First-principles data

hexagonal LaMg2Ni3 in P6/mmm, no. 191 / r²SCAN / atomic volume: 17.9 A^3/atom
orthorhombic Cd2SnO4 in Pbam, no. 55 / LDA / atomic volume: 12.4 A^3/atom; vs measured: volume 12.51 Å³/atom (diffraction)
tetragonal Al3N2P in I-4m2, no. 119 / LDA / atomic volume: 12.9 A^3/atom
In2Al2PSb3 in P3m1 / CAM-B3LYP / atomic volume: 29.6 A^3/atom